{"compound": "rock-salt BaS", "space_group": "Fm-3m", "method": "LDA", "low-frequency dielectric constant": 14.2, "observed": "static permittivity = 11.3"}
{"compound": "orthorhombic K3SbS4", "method": "r²SCAN", "low-frequency dielectric constant": 7.3}
{"compound": "LiNO3", "space_group": "R-3c", "system": "+1% uniaxial strain along [11-20]", "method": "GGA-PBEsol", "low-frequency dielectric constant": 7.1}
{"compound": "Sr2CaF6", "space_group": "Immm", "method": "GGA-PBEsol", "low-frequency dielectric constant": 7.9}
{"compound": "SrMg2N2", "space_group": "P-3m1", "method": "GGA-PBE", "low-frequency dielectric constant": 18.6}
{"compound": "tetragonal K3 Nb1 O8", "space_group": "I-42m, No. 121", "method": "r²SCAN", "low-frequency dielectric constant": 10.4}
{"compound": "B2 KI", "method": "LDA", "low-frequency dielectric constant": 8.1, "observed": "KI (Fm-3m): static permittivity = 5.1"}
{"compound": "tetragonal Ba1 S2", "space_group": "I4/mmm, No. 139", "method": "GGA-PBEsol", "remark": "doubtful", "low-frequency dielectric constant": 15.0}